BaMn<sub>2</sub>Sb<sub>2</sub> (#139) by HSE06 → calculated minimum direct band gap 1.16 eV; vs experiment: band gap 0.41 eV (tetragonal ThCr2Si2-type, four-probe electrical resistivity)
La<sub>10</sub>OSe<sub>14</sub> (#142) by r2SCANh → calculated minimum direct band gap 2.46 eV
BaMg<sub>2</sub>Se<sub>3</sub> (#71) by HSE06 → calculated minimum direct band gap 2.78 eV, calculated band gap including spin-orbit coupling 2.39 eV
CsK<sub>2</sub>InAs<sub>2</sub> (#72) by r2SCAN+rVV10 → calculated minimum direct band gap 0.77 eV
CsNaIrCl<sub>6</sub> (#149) by HSE06 → calculated minimum direct band gap 1.43 eV
Li3CeY2Se6 (C2/m) by r2SCAN → calculated minimum direct band gap 0.77 eV
CsBaNbSe<sub>4</sub> (#11) by HSE06 → calculated minimum direct band gap 2.66 eV
CsNaSnBr6 (P312) by r2SCAN+rVV10 → calculated minimum direct band gap 2.53 eV, calculated band gap including spin-orbit coupling 2.40 eV
cubic Ba<sub>2</sub>YTaO<sub>6</sub> by HSE06 → calculated minimum direct band gap 4.98 eV, calculated band gap including spin-orbit coupling 4.92 eV, calculated min. direct gap (incl. SOC) 4.92 eV; vs experiment: band gap 4.6 eV (powder, diffuse reflectance)
kagome-staircase Ni<sub>3</sub>V<sub>2</sub>O<sub>8</sub> by PBE0 → calculated minimum direct band gap 4.93 eV; vs experiment: band gap 2.29 eV (Kagome staircase, single crystal, 300 K, optical absorption)
AuCrGeSe<sub>3</sub> (#63) by r2SCAN → calculated minimum direct band gap 0.64 eV, calculated band gap including spin-orbit coupling 0.43 eV
CdSiN<sub>2</sub> (#122) by HSE06 → calculated minimum direct band gap 3.59 eV